First-principles data

* rock-salt HfC, biaxial ε∥ = +2%, (111) plane: HISS+SOC lowest optical phonon at the zone centre (negative if imaginary) 365.6 cm⁻¹
* CaAl₉ZrO₁₅(BO₃) [P6₃/m]: DFT (r2SCAN) volume 9.3 Å³/atom; vs lab value: CaAl9ZrO15(BO3) (P63): volume 9.29 Å³/atom (diffraction)
* Mg₂GaVO₆ [R3]: DFT (r2SCAN) electron Frohlich coupling 3.41, electron polaron binding 247 meV, hole Frohlich coupling 4.30, hole polaron binding 309 meV, mean longitudinal polar phonon 70 meV
* Cd₂TeS [R3m]: r²SCAN + spin-orbit coupling (remark: The undoped crystal's own electrons and holes change the coefficient by 10 μV/K or more up to 10¹⁹ per cm³ at 600 K and up to 10¹⁹ at 900 K, and the second set's often at heavier doping and lower temperature too. Those values, of which some even have their sign reversed, hang on the gap, and on giving electrons and holes the same relaxation time. r2SCAN usually makes a gap too narrow. HSE06 gives these bands a gap of 0.59 eV) undoped carriers of each sign (300 K) 4.1e+16 per cm³, undoped carriers of each sign (600 K) 1.1e+18 per cm³, undoped carriers of each sign (900 K) 4.7e+18 per cm³